Computed values

- CuCdAlTe3 (Cm): r2SCAN and r2SCAN+rVV10 max. polar LO freq. 341 1/cm
- Sn2OFBr (Cmme): PBEsol total (electronic + ionic) dielectric constant 55.8
- Sr₂Ag₂NiO₂Se₂ (I4/mmm, #139): HSE06 computed Eg (direct) 1.71 eV
- ScPd2Zn9 (R-3m): r2SCAN N_3d(EF) of Sc in states/(eV·Sc atom) 0.70, N_4d(EF) of Pd in states/(eV·Pd atom) 0.22, N_3d(EF) of Zn in states/(eV·Zn atom) 0.006
- Fe₈Co₂SnGe (I4/mmm, #139): PBEsol compression modulus 200 GPa
- Rb₂ZrI₃Br₃ (R-3m, #166), 2/2 SL: LDA V/N 33.9 Å3/atom
- beta-Ag₂CdI₄ (I-42m, #121): r2SCAN and r2SCAN+rVV10 (remark: signs depend on the cell's orientation) electronic contribution to the electro-optic coefficient r41 1.91 pm/V, electronic contribution to the electro-optic coefficient r63 1.92 pm/V
- wurtzite ZnTe (P63mc), Pd substituting for Zn, 1 in 18: HSE06 computed maximum gap around the Fermi energy 1.602 eV, computed gap between the highest occupied and lowest unoccupied levels 0.000 eV; vs experiment: ZnTe (P63mc): band gap = 2.3 eV (nanostructure, micro-photoluminescence of single nanowires at room temperature)
- Ag3Ga (Pm-3m): r2SCAN compression modulus 98 GPa
- VF₄ (C2/c, #15): HSE06 computed bandgap energy 3.13 eV
- Cd2GeO4 (C2/m): rSCAN computed min. direct gap 1.012 eV
- Sr₂FeWO₆ (P2₁/c, #14): r2SCAN+U rigidity modulus 52.4 GPa, Young's modulus (Y) 140 GPa, Poisson's coefficient ν 0.34, mass density 6.69 g cm⁻³, bulk modulus (K) 141 GPa, universal anisotropy index A^U 0.26
- Cu3Au-type TiPt₃: r2SCAN rigidity modulus 119 GPa, Young's modulus (Y) 308 GPa
- Pb₂TmSbO₆ (C2/c, #15): r2SCAN electron density-of-states effective mass 0.44 m_e, effective density of states for electrons at room temperature 7.4e+18 per cm³, energy separation between the two lowest conduction bands 0.76 eV
- ScAu₄Al₃ (R-3m, #166): r2SCAN mean atoms-in-molecules (AIM) basin volume for Sc 10.9 Å³, mean atoms-in-molecules (AIM) basin volume for Au 25.6 Å³, mean atoms-in-molecules (AIM) basin volume for Al 7.7 Å³
- VFePd₆ (P4/mmm, #123): r2SCAN free-carrier plasma energy without interband screening 3.52 eV, smallest eigenvalue of the unscreened plasma frequency tensor 2.17 eV, lowest plasmon frequency 8.24 eV, −ε1/ε2 at 633 nm 0.31, opaque-surface solar absorptance α_sol 33 %, visible light transmittance of a 10 nm film 14 %
- Ge2TeS2 (Cc): r2SCAN and r2SCAN+rVV10 total (electronic + ionic) dielectric constant 9.4
- D022 NbAl₃: HSE06 formation energy -0.52 eV/atom
- Y₁₂Cu₆Al (Im-3, #204): r2SCAN N_4d(EF) of Y in states/(eV·Y atom) 0.55, N_3d(EF) of Cu in states/(eV·Cu atom) 0.074, N_3p(EF) of Al in states/(eV·Al atom) 0.18
- Li₄TaNb₃O₁₂ (R3, #146), for T = 600 K: r2SCAN cubic anharmonic force as a percentage of the harmonic force at classical thermal displacements 22, Γ_4ph as a percentage of Γ_total for heat-carrying phonons 11, percentage contribution of tunneling to thermal conductivity 39
- PaOSBr (R3m): r2SCAN shifted to the HSE06 gap with spin–orbit coupling real part of the refractive index at 589 nm with the electric field perpendicular to c 2.96, refractive index along the c axis at 589 nm 2.62
- monoclinic ZrO₂ (P2₁/c, #14), (N_O + Fᵢ) complex: PBE0 (remark: N_O–F_i(0) can rearrange into a lower defect; N_O–F_i can rearrange into a lower defect) (0/2-) defect level above the top of the valence band 2.85 eV
- HfFe2Si2 (I4/mmm): r2SCAN free-carrier plasma energy without interband screening 3.04 eV, smallest eigenvalue of the unscreened plasma frequency tensor 2.98 eV, lowest plasmon frequency 19.21 eV, opaque-surface solar absorptance α_sol 44 %, visible light transmittance of a 10 nm film 23 %, hyperbolic spectral bandwidth Δ(ħω) 0.00 eV
- Ra₂MgSb₂ (Ibam, #72): r2SCAN+rVV10 mean atoms-in-molecules (AIM) charge on Ra 1.33 e, mean atoms-in-molecules (AIM) charge on Mg 1.51 e, mean atoms-in-molecules (AIM) charge on Sb -2.08 e